First-principles data

Calculations on MnTl3Br5 [I4/mcm] with r2SCAN+U+rVV10 yield a m_e* in the ab plane of 0.93 m_e and an electron effective mass m_e* along the c direction of 4.4 m_e.
With SevenNet-0 (machine-learned potential), we obtain for Se_N in TiHfN2 [R-3m] (substituted fraction x = 1/14) a substitution energy E_sub of 3.6 eV.
Calculations on the (013) facet of GaPSe2S2 [P222] with r2SCAN (remark: may be polar) yield a surface energy σ of 0.2 J/m².
With PBEsol+SOC, we obtain for Zn2MgSrGe2 [P-3m1] a N(E) within ~0.2 eV of E_F of 0.179 states/eV per atom.
With r2SCAN, we obtain for ScAuSi [P63mc] (remark: metallic, and in good metals electrons carry most of the heat) a B/G of 1.93, a longitudinal sound velocity of 4.98 km s⁻¹, a transverse sound velocity of 2.76 km s⁻¹, a Debye velocity of 3.07 km s⁻¹, a T_Debye of 350 K and a κ_min of 0.86 W m-1 K-1.
With HSE06, we obtain for Br_I (site 2 of 2) in a sheet of Bi2STeI2 (substituted fraction x = 1/12) a calculated max. energy gap near E_F of 1.997 eV and a calculated E_gap (HOMO-LUMO) of 1.997 eV.
Calculations on In3Mg4 [P6_3/m] with r2SCAN yield an interband contribution to ε_2 at 0.5 eV of 262, an interband contribution to ε_2 at 0.75 eV of 140, an interband contribution to ε_2 at 1 eV of 72, an interband contribution to ε_2 at 1.25 eV of 51, an interband contribution to ε_2 at 1.5 eV of 31 and an interband contribution to ε_2 at 2 eV of 14.
Calculations on zirconium germanate [Pmn2_1] with rigid-ion Morse (force field) yield a volume of 11 Å^3/atom. In experiments on ZrGeO4 (I41/a), the volume is 10.41 Å³/atom (diffraction).